DFT results

rhombohedral Al2 B6 Ga1 [R-3m]; r²SCAN+D4; DOS within ~0.4 eV of E_F 0.119 states/eV per atom; energy of mixing ΔE_mix (reference states: AlB2 and GaB2, both in space group P6/mmm) 16.84 meV/atom
tetragonal Ag1 Bi4 La2 Rh1 [P-4m2]; r²SCAN+rVV10; colour parameter L* 75; CIELAB a* 1; CIELAB yellow-blue coordinate b* 7; C*_ab 7
cubic Co1 Zn6 [Fm-3m]; r2SCAN; d_NN(Co–Zn) 2.60 Å; smallest zinc–zinc separation d_min 2.60 Å
cubic In3 Np1 [Pm-3m]; HSE06; largest local spin magnetic moment μ_spin 3.714 Bohr magnetons [experimental value: ordered moment 1.5 μB (for Np, 4 K, Mössbauer spectroscopy)]
rhombohedral In2 N1 Sb1 [R3m], +4.5% [0001]/[11-20] shear strain; PBEsol; DOS within ~0.2 eV of E_F 0.383 states/eV per atom; ⟨v_F⟩ 4.910 10⁵ m/s; strain energy E_s 1.076 meV/atom; tangential stress 0.324 GPa
CaMg2MnSe4 [I4/mmm]; r²SCAN shifted to the HSE06 gap; RI (long-wavelength limit) 2.50; high-frequency dielectric constant 6.27; refractive index at 589 nm 2.68; Δn (long-wavelength limit) 0.026; optical anisotropy Δn (589 nm) 0.047; energy at which direct absorption first reaches 1 per micrometre 2.85 eV
In3CuAl3Ge2 [P-62m]; HSE06; volume per atom 19.5 Å^3/atom
rhombohedral Ba1 F6 Ge1 [R-3m], potassium dopant on a barium site (K(Ba)); r²SCAN with HSE06 band edges (remark: further charges may be stable); zero-phonon energy for electron capture at a centre of charge 0 6.53 eV; reorganization energy for electron capture by the q = 0 defect 2.33 eV; average phonon energy for electron capture in charge state 0 39 meV; lower limit of the Huang-Rhys parameter for electron capture at q = 0 59.7; classical nonradiative multiphonon (NMP) barrier for electron capture in charge state 0 1.90 eV; emission maximum assuming radiative electron capture by a center of charge 0 4.21 eV
trigonal Ga1 S3 Si1 [P-31m]; r²SCAN+rVV10; stiffness coefficient c11 157 GPa; stiffness coefficient c12 50.2 GPa; stiffness coefficient c13 7.2 GPa; stiffness coefficient c33 34.5 GPa; stiffness coefficient c44 5.1 GPa; stiffness coefficient c15 1.4 GPa
Mo10B4AsP [I422], +2% uniaxial strain along [100], other dimensions held; HSE06; calculated VBM–CBM gap 0.00 eV
monoclinic Ba2 O6 Sr1 W1 [P21/c]; r2SCAN; distance to the convex hull 0.0 meV/atom; atomization energy per atom 6.08 eV/atom; D_calc 6.73 g/cm³; formation energy with SOC -2.990 eV/atom
triclinic O12 Pb1 Pu3 Rb2 [P-1]; r²SCAN+U; d_NN(Pu–O) 1.77 Å; d_NN(Pb–O) 2.63 Å; d_NN(Rb–O) 2.76 Å